Calculations on tetragonal NSiTi in No. 119 with DFT (r2SCAN) yield a ρ of 4.419 g/cm3, an average distance from each atom to its closest neighbor of 1.907 Å, a length of lattice vector a of 4.419 Å, a c of 6.924 Å and a mean bond length between the Si site and its 3 nearest neighbours of 2.088 Å.
Calculations on Pb2Fe5O9 in Cm with r²SCAN+U yield a ΔHf of -1.51 eV per atom.
Calculations on α-Ti in P63/mmc with DFT-PBE yield a softest optical mode frequency at q = 0 (negative if unstable) of 131.5 1/cm.
Calculations on rhombohedral AlIn3S6 in No. 146 with DFT (r2SCAN) yield a ΔHf of -0.85 eV per atom.
With PBEsol, fully quasi-harmonic, we obtain for monoclinic B7Ba2N3O8 in No. 5 a full-QHA αV/3 at 300 K (PBEsol) of 9.6 ppm/°C.
Calculations on orthorhombic AuCs2Ge4Rb in No. 59 with r²SCAN+rVV10 yield a modulus of rigidity of 10 GPa and an E of 25 GPa.
In the lab, unstrained SiO2 (P42/mnm) shows an optical gap of 8.75 eV (single crystal, 290 K, optical absorption threshold). With HSE06@PBE, we obtain for alpha-cristobalite silicon dioxide (+1% uniaxial strain parallel to [110]) a calculated lowest direct band-gap energy E_dir of 7.380 eV.
Calculations on hexagonal In3Lu2Y3 in No. 193 with DFT (r2SCAN) yield a ΔHf of -0.52 eV per atom.
Calculations on BaAuSn in Imm2 with DFT (r2SCAN) yield a ρ of 8.53 g/cm3, a decomposition energy (negative if stable) of -23 meV atom⁻¹, a cohesive energy of 3.71 eV per atom and an electronic density of states at the Fermi level N(EF) of 0.27 per eV per atom.
Calculations on tetragonal Br6MgNiRb2 in No. 123 with r²SCAN+rVV10 yield a magnetization M of 0.00 Bohr magnetons per atom.
As measured, unstrained ZnO (P63mc) has a thermal conductivity of 60 W/(m K) (300 K) and a thermal conductivity of 54 W/(m K) (single crystal, along c, 300 K). As measured, unstrained ZnO (wurtzite, P63mc) has a thermal conductivity of 60 W/(m K) (in the basal plane). Calculations on wurtzite zinc(II) oxide (biaxially strained by -0.8% in the (0001) plane) with DFT-PBEsol yield a softest optical mode frequency at q = 0 (negative if unstable) of 92.24 1/cm, an average κL at 300 K of 48.17 W/mK, a κ_lat ⊥ c at 300 K of 44.97 W/mK, a lattice thermal conductivity parallel to c (300 K) of 54.55 W/mK and an average κL at 300 K (isotopically pure) of 53.69 W/mK.
With DFT (r2SCAN), we obtain for cubic Co3CuO12Ru4 in No. 204 an atomic volume of 10.1 Å³ per atom.
Calculations on cubic Be13La in No. 226 with r²SCAN+rVV10 yield a magnetization M of 0.00 Bohr magnetons per atom.
With GW (G₀W₀@r²SCAN), we obtain for rhombohedral S2SrTl2Xe in No. 166 (start: r²SCAN) a calculated electronic band gap of 3.52 eV.
Calculations on a (110)-oriented surface of orthorhombic K2NiP in No. 63 with DFT (r2SCAN) yield an electron work function of 2.48 eV.
Calculations on tetragonal Ca2CdMg in No. 123 (compare: mixture) with RPBE against the same mixture yield an E_RPBE(compound) − E_RPBE(competing-phase mixture) of 16 meV atom⁻¹.
With DFT (r2SCAN), we obtain for tetragonal N2PbTh2 in No. 139 a ΔHf of -1.56 eV per atom.
With DFT (r2SCAN), we obtain for cubic osmium monosilicide in No. 221 a r2SCAN electron-phonon resistivity at 300 K in the lowest-resistivity direction of 4.63 micro-ohm cm, a ρ_max/ρ_min over crystal directions in r2SCAN of 1, a r2SCAN electron-phonon resistivity at 77 K in the Ziman approximation of 0.75 micro-ohm cm, a temperature coefficient of the phonon-limited resistivity at 300 K of 0.371 % per K, a Drude momentum relaxation time at T = 300 K calculated with r²SCAN of 27.3 fs and an unscreened plasma frequency ωp from the r²SCAN functional of 6.22 eV.
With DFT (r2SCAN), we obtain for VNbC2 in P-6m2 a ρλ perpendicular to the c-axis of 10.88 10⁻¹⁶ Ω m² and a ρλ along the c-axis of 5.875 10⁻¹⁶ Ω m².
Calculations on cesium silver bismuth chloride double perovskite in No. 225 with r²SCAN+rVV10 yield a modulus of rigidity of 12 GPa and an E of 32 GPa.
With DFT (LDA), we obtain for a (010)-oriented surface of orthorhombic GaLi2 in No. 63 (thickness t = 4.7 Å) a DOS within ~0.2 eV of EF of 0.518 states/eV per atom.
Experimentally, YZn (Pm-3m) has a C11 of 99.7 GPa (single crystal, single-crystal measurement), a C12 of 46.5 GPa (single crystal, single-crystal measurement) and a C44 of 47.3 GPa (single crystal, single-crystal measurement). Calculations on B2 YZn in No. 221 with SevenNet-0 (machine-learned potential) yield a Voigt–Reuss–Hill shear modulus of 20.30 GPa, a VRH Young's modulus of 54.78 GPa, a C11 of 88.19 GPa, a C12 of 46.89 GPa, a C44 of 20.06 GPa and a Poisson's ratio from the Hill-averaged bulk and shear moduli of 0.349.
In the lab, TiAl3 (I4/mmm) shows a resistivity of 20 μΩ cm (film, approximate value). Calculations on D022 titanium trialuminide (biaxially strained by +1.5% in the (001) plane) with DFT (r2SCAN) yield a softest optical mode frequency at q = 0 (negative if unstable) of 201.1 1/cm, a 300 K lattice-scattering resistivity in the basal plane of 11.15 micro-ohm cm, a phonon-limited electrical resistivity ρc at 300 K of 11.63 micro-ohm cm, an electron-phonon coupling parameter of 0.188 and an electronic mean free path at T = 300 K of 13.66 nm.
Calculations on LaPt3B2 in P6/mmm with DFT (r2SCAN) (remark: the magnetic order is undecided) yield a maximum atomic magnetic moment μ_max of 0.12 μB, a μ_0M_s of 0.00 T, an absolute value of the spin polarization at EF of 0.0 % and a min(E_non-FM) − EFM of -3 meV per magnetic atom.